DFT results

At the hybrid DFT (HSE06) level, Y$_{3}$Ag$_{3}$TiS$_{8}$ (R$\bar{3}$m) shows a theoretical least direct gap of 1.84 eV and a theoretical band gap with spin-orbit coupling of 1.71 eV. According to hybrid DFT (HSE06), Ba$_{5}$Nb$_{2}$O$_{9}$(O$_{2}$) (C2/c) has a theoretical least direct gap of 4.23 eV and a theoretical band gap with spin-orbit coupling of 4.22 eV. According to hybrid DFT (HSE06), GaSiO$_{2}$N (C2/m) has a theoretical least direct gap of 5.23 eV. At the hybrid DFT (HSE06) level, Tl$_{2}$CaCoF$_{6}$ (R$\bar{3}$m) shows a theoretical least direct gap of 4.22 eV and a theoretical band gap with spin-orbit coupling of 3.99 eV. At the hybrid DFT (HSE06) level, Cd2PtO4 (Pbam) shows a theoretical least direct gap of 2.15 eV, a theoretical band gap with spin-orbit coupling of 2.04 eV and a theoretical least direct gap with spin-orbit coupling of 2.15 eV. At the hybrid DFT (HSE06) level, K2CuCl4·2H2O (P42/mnm) shows a theoretical least direct gap of 3.72 eV. According to B3LYP, BaLa2In2S7 (Pbam) has a theoretical least direct gap of 2.68 eV. According to hybrid DFT (HSE06), NH4Be2(BO3)F2 (R3) has a theoretical least direct gap of 8.08 eV and a theoretical band gap with spin-orbit coupling of 8.05 eV. In experiments on NH4Be2(BO3)F2 (R32), the optical gap is 8.12 eV (UV absorption edge). According to hybrid DFT (HSE06), CuGaGeTe$_{4}$ (I$\bar{4}$) has a theoretical least direct gap of 1.26 eV, a theoretical band gap with spin-orbit coupling of 0.53 eV and a theoretical least direct gap with spin-orbit coupling of 0.96 eV. At the r2SCAN+rVV10 level, KRaVS$_{4}$ (P2$_{1}$/m) shows a theoretical least direct gap of 1.86 eV and a theoretical band gap with spin-orbit coupling of 1.79 eV. According to r2SCAN+U, Cs$_{3}$Mo$_{2}$O$_{8}$ (C2/m) has a theoretical least direct gap of 1.69 eV. According to hybrid DFT (HSE06), Li$_{2}$CdGeSe$_{4}$ (Pmn2$_{1}$) has a theoretical least direct gap of 2.52 eV. As measured, Li2CdGeSe4 (Pna21) has a band gap of 2.5 eV (powder, diffuse reflectance).